Calculated properties

r2SCAN+U run on schafarzikite-type CoAs₂O₄ finished: B_0 = 66 GPa
r2SCAN run on double perovskite Sr₂LuIrO₆ finished: B_0 = 158 GPa
PBEsol run on tetragonal TiIrNi₂Ge₂ (P4mm, No. 99) finished: B_0 = 199 GPa
PET-OMat-S (machine-learned potential) run on trigonal Sc₃PtZn₂ (P3̄m1, No. 164) finished: B_0 = 93 GPa
r2SCAN+rVV10 run on calcite-type indium borate finished: B_0 = 179 GPa; vs lab value: bulk modulus 158 GPa (synchrotron powder XRD in a diamond anvil cell at room temperature)
r2SCAN run on tetragonal Ba₂Pt₃AgGa₄ (P4̄m2, No. 115) finished: B_0 = 85 GPa
r2SCAN+rVV10 run on double perovskite Cs₂NaErCl₆ finished: B_0 = 25 GPa
r2SCAN run on tetragonal Sr₃Ge₂ (P4/mbm, No. 127) finished: B_0 = 33 GPa
r2SCAN run on monoclinic La₃Ru₂Zn₄ (C2/m, No. 12) finished: B_0 = 65 GPa
r2SCAN run on Sc2Pd3Si (P63/mmc) finished: B_0 = 148 GPa
r2SCAN run on orthorhombic Zr₄O (Cmce, No. 64) finished: B_0 = 124 GPa
r2SCAN+U run on high-temperature Na₂Ti₃Cl₈ finished: B_0 = 25 GPa
r2SCAN+rVV10 run on orthorhombic GeAsTe (Pnna, No. 52) finished: B_0 = 22 GPa
EAM (force field) run on trigonal Ta₂MoAl₈Ni (P3m1, No. 156) finished: B_0 = 108 GPa
r2SCAN run on ScAg2Ga (P63/mmc) finished: B_0 = 98 GPa
r2SCAN run on tetragonal La₂Mg (I4/mmm, No. 139) finished: B_0 = 30 GPa